r²SCAN predicts that orthorhombic Mg6NbO8 (Cmmm, No. 65) has an enthalpy of formation of -2.90 eV atom⁻¹.
r²SCAN predicts that cubic RhGa (P213, No. 198) has an enthalpy of formation of -0.66 eV atom⁻¹. Experiment gives RhGa (Pm-3m) a formation enthalpy of -146 kJ/mol (by direct synthesis calorimetry).
LDA gives Sc4InSeS2 (P2/m) (remark: doubtful: it includes the strain energy of another functional's geometry) an enthalpy of formation of -1.53 eV atom⁻¹.
r²SCAN+rVV10 gives hexagonal BaSrS2 (P63/mmc, No. 194) an enthalpy of formation of -2.43 eV atom⁻¹.
r²SCAN+rVV10 gives CaPb2Cl6 (P42/mnm) an enthalpy of formation of -1.85 eV atom⁻¹.
r²SCAN predicts that trigonal Ti3NbIn2N2 (P3m1, No. 156) has an enthalpy of formation of -1.09 eV atom⁻¹.
HSE06 gives monoclinic Ba2Al3GaSe8 (Pm, No. 6) an enthalpy of formation of -1.44 eV atom⁻¹.
r²SCAN predicts that orthorhombic ZnPdP2O7 (Imma, No. 74) has an enthalpy of formation of -1.89 eV atom⁻¹.
r²SCAN gives Sr2Pd3AgAs4 (P-4m2) an enthalpy of formation of -0.76 eV atom⁻¹.
RPA@r²SCAN predicts that trigonal carbon diselenide (CSe2) (P-3m1, No. 164) has an enthalpy of formation of 1.46 eV atom⁻¹.
r²SCAN gives BiAlO3 (Cm) an enthalpy of formation of -2.32 eV atom⁻¹.
r²SCAN gives Ca3Pd3Pt (Cmcm) an enthalpy of formation of -0.71 eV atom⁻¹.
r²SCAN+rVV10 predicts that triclinic C7H6S5 (P-1, No. 2) has an enthalpy of formation of 0.10 eV atom⁻¹.
r²SCAN predicts that monoclinic SrRuZn3 (C2/m, No. 12) has an enthalpy of formation of -0.16 eV atom⁻¹.
r²SCAN+rVV10 predicts that monoclinic Sb3Se2 (C2/m, No. 12) has an enthalpy of formation of -0.18 eV atom⁻¹.
r²SCAN gives hexagonal Co3WN5 (P63mc, No. 186) an enthalpy of formation of -0.07 eV atom⁻¹.